| formula | symmetry | case | measured | method | remark | result |
|---|---|---|---|---|---|---|
| rhombohedral Bi2Se3 | R-3m | [11-20] axis strained uniaxially by -1% | unstrained Bi2Se3 (R-3m): volume 28.38 Å³/atom (diffraction) | rev-vdW-DF2 | - | volume 29 Å³/atom |
| amorphous Hf47Si39Al14 oxide | - | - | - | DFT (r2SCAN) | a learned potential made the glass | static dielectric constant 10.511 |